Calculated properties

We ran LDA on CdSiN2 (I-42d) and found that its atomic volume is 11.4 Å3/atom.

When V2U (Fd-3m) (+4.5% axial strain in the [001] direction) is calculated with PBEsol, the atomic volume is 15.8 Å3/atom.

We ran PET-MAD-S 1.6 (machine-learned potential) on CsCl-type InPd ((111) plane strained biaxially by +2%) and found that its atomic volume is 18.0 Å3/atom.

Experimentally, unstrained VO2 (P42/mnm) has a volume of 9.77 Å³/atom (diffraction). When tetragonal rutile VO2 (+1.5% axial strain in the [110] direction) is calculated with PBEsol, the atomic volume is 9.7 Å3/atom.

We ran PBEsol on ZnNiPtAg (I-4m2) and found that its atomic volume is 13.8 Å3/atom.

Measurements on Ge (Fd-3m) find a volume of 22.64 Å³/atom (298 K, diffraction). We ran r2SCAN-L on lonsdaleite Ge and found that its atomic volume is 23.3 Å3/atom.

When EuNi2V2O8 (R-3) is calculated with r2SCAN+U, the atomic volume is 11.7 Å3/atom.

We ran revTPSS on MgGaInO4 (R3m) ((0001) plane strained biaxially by +1.6%) and found that its atomic volume is 12.0 Å3/atom.